Computed values

| compound | symmetry | functional | volume per atom [Å³ per atom] | experiment |
|---|---|---|---|---|
| distrontium cuprate | #47 | DFT (r2SCAN) | 15 | Sr2CuO3 (Immm): volume = 14.54 Å³/atom (diffraction) |